Simulation summary

With r2SCAN with HSE06 band edges, we obtain for substitutional Ag on the Si site in β-silicon nitride (No. 176) a free-to-bound emission linewidth at room temperature (hole capture in charge state -3) of 0.58 eV.

Calculations on ordered GeSe0.5S0.5 (No. 11) with r2SCAN+rVV10 yield an average on-site force constant of Ge of 96 N/m, an average on-site force constant of Se of 108 N/m and an average on-site force constant of S of 104 N/m.

Calculations on YbOsB2 (No. 62) with r2SCAN meta-GGA yield a B quadrupolar asymmetry parameter ηQ of 0.48 and a highest nuclear quadrupole resonance frequency of boron of 0.242 MHz.

Calculations on electrons in LiTa3O8 (P21/c) with HSE06 + SOC yield a maximum power factor divided by relaxation time at room temperature of 5.5 ×10¹⁰ W/(m K² s), a maximum power factor divided by relaxation time at 600 K of 8.7 ×10¹⁰ W/(m K² s) and a maximum power factor divided by relaxation time at 900 K of 10 ×10¹⁰ W/(m K² s).

With r2SCAN meta-GGA, we obtain for LaCuAu3 (No. 63) an unscreened plasma energy of the conduction electrons of 4.30 eV, a lowest principal unscreened plasma frequency of 4.13 eV, a lowest bulk plasmon energy of 10.15 eV, a Q_LSP (−ε′/ε″) at 633 nm of 0.32, an opaque-surface solar absorptance α_sol of 38 % and a daylight transmittance of a 10 nm film of 34 %.

Calculations on LaMgFeSnO6 (Pc) with r2SCAN+U yield an unsigned on-site spin magnetic moment (Fe, w/ SOC) of 3.98 μB.

Calculations on Ta3Zn (No. 123) with r2SCAN meta-GGA yield an absorptive part of the interband relative permittivity at 3 eV of 17 and an absorptive part of the interband relative permittivity at 5 eV of 10.

Calculations on L10 NiPt (No. 123) (shear strain of +4.5% between the [001] and [100] directions) with WC yield an electronic DOS in a window of about ±0.2 eV centered on the Fermi energy of 1.532 states/eV per atom, a Fermi velocity averaged over the Fermi surface of 3.126 10⁵ m/s, a spin polarization near the Fermi level of -45.63 %, a maximum atom-resolved spin moment of 0.702 μB, a total energy per atom referenced to zero strain of 11.00 meV atom⁻¹ and a stress in shear of 5.930 GPa. Measurements on unstrained Ni0.5Pt0.5 (alloy, Fm-3m) find an ordered moment of 0.28 μB (for Ni, magnetic diffuse neutron scattering).

Calculations on NaHgAlCl6 (No. 5) with r2SCAN+rVV10 yield an electron band mass of 0.67 m_e.

Calculations on TiZn3Ga3 (No. 166) with r2SCAN meta-GGA yield an unscreened plasma energy of the conduction electrons of 5.01 eV, a lowest principal unscreened plasma frequency of 4.55 eV, a lowest bulk plasmon energy of 13.87 eV, an opaque-surface solar absorptance α_sol of 41 %, a daylight transmittance of a 10 nm film of 16 % and a width of the energy range where the principal components of Re ε differ in sign of 0.00 eV.

With r2SCAN meta-GGA, we obtain for Sr4In2Cu6Sn3Ge5 (No. 42) a calculated energy gap of 0.00 eV.

Calculations on BaPdZn (No. 187) with r2SCAN meta-GGA yield an absorptive part of the interband relative permittivity at 3 eV of 7.8 and an absorptive part of the interband relative permittivity at 5 eV of 2.0.

With r2SCAN shifted to the HSE06 gap, we obtain for BePuF5 (No. 15) a long-wavelength refractive index of 1.42, a high-frequency dielectric constant of 2.02, an index of refraction at 589 nm of 1.43, a long-wavelength Δn of 0.053, a birefringence value (Δn) at λ = 589 nm of 0.062 and an Abbe number of 55.

Calculations on Ca2SnSe4 (No. 65) with r2SCAN+rVV10 yield a K0 of 40 GPa.

With DFT-LDA, we obtain for Ti2GeSi3 (C2221) an elastic shear modulus of 119 GPa and an E-modulus of 283 GPa.

Calculations on perovskite KTO with a fit to the RPA's screening (on r2SCAN's bands) yield an inverse screening length of 1.40 Å⁻¹.